Simulation summary

1. Co5LaP2 (Immm, no. 71): r²SCAN formation energy -0.45 eV per atom
2. C3H11NO7P2Zn (P-1): r2SCAN and r2SCAN+rVV10 static dielectric constant 5.3
3. YPtCuSi2 (I-4m2): r²SCAN field gradient Vzz (Cu) 0.40 ×10²¹ V/m², field gradient's asymmetry (Cu) 0.00, quadrupole coupling size (Cu) 2.11 MHz, highest NQR line (Cu) 1.05 MHz, field gradient Vzz (Si) -0.53 ×10²¹ V/m²
4. Ba3GdFe2O9 (P3m1): r2SCAN+U electrons per atom (filled shells, Fe 3d) 5.6, band centre from the valence band top (filled shells, Fe 3d) -5.93 eV, electrons per atom (filled shells, O 2p) 5.0, band centre from the valence band top (filled shells, O 2p) -2.71 eV
5. Ba4Ge3O10 (I4/mmm), -0.75% uniaxial strain along [110]: HSE06 mean transverse strain 0.160 %
6. Zn6AuPd (P4/mmm, no. 123): r²SCAN reflectance (450 nm) 69 %, reflectance (550 nm) 71 %, reflectance (633 nm) 77 %, reflectance (650 nm) 77 %
7. AlIn2Sb3 (I-4m2, no. 119): r2SCAN+rVV10 bulk over shear modulus 1.97, longitudinal sound speed 3.98 km/s, transverse sound speed 2.19 km/s, mean sound speed 2.44 km/s, Debye temperature 227 K, minimum lattice thermal conductivity 0.45 W/(m K)
8. In3BiSr2O8 (R3m, no. 160): r²SCAN quadrupole coupling size (In) 125 MHz, highest NQR line (In) 20.0 MHz
9. Ni2Co3Y (P6/mmm, no. 191): r2SCAN+SOC spin magnetisation 0.82 T
10. Bi4Ge0.5Sn0.5Te7 (P-3m1), random alloy: r2SCAN+rVV10 mixing energy 1.8 meV/atom, interaction parameter 0.086 eV per shared site, density 7.43 g/cm³, volume above Vegard's law 0.0 %
11. tetragonal HfO2: HSE06 lattice constant a 3.556 Å, lattice constant c 5.152 Å, density 10.73 g/cm³ [measured: HfO2 (tetragonal, P42/nmc): density 10.01 g/cm³]
12. orthorhombic ZnSb (Pbca): r²SCAN electronic permittivity 21.7, ionic permittivity 5.18, refractive index 4.66, birefringence 0.454, reflectance below the gap 0.418, electronic polarisability 10.2 Å³ per formula unit [measured: refractive index 4.25 (single crystal, along b, polarised mid-infrared interference fringes)]
13. Au8Pd2Y (C2/m, no. 12): r²SCAN electrons per atom (filled shells, Y 4d) 2.2, band centre from the Fermi level (filled shells, Y 4d) -3.61 eV, electrons per atom (filled shells, Pd 4d) 9.5, band centre from the Fermi level (filled shells, Pd 4d) -2.14 eV, electrons per atom (filled shells, Au 5d) 9.7, band centre from the Fermi level (filled shells, Au 5d) -4.46 eV
14. PaKAs2 (R-3m, no. 166): r2SCAN+rVV10 electron mass (in the ab plane) 11 m_e, electron mass (along c) 3.9 m_e
15. Zr5HfN5 (C2/m, no. 12): r²SCAN volume 13.1 Å³ per atom
16. Ni14VSi (P4/mmm, no. 123): r2SCAN+SOC magnetic anisotropy constant 0.12 MJ/m³, magnetic anisotropy energy 0.0096 meV per magnetic atom, magnetic anisotropy field 0.72 T, magnetic hardness parameter 0.93, bound on the energy product 34 kJ/m³, spin magnetisation 0.41 T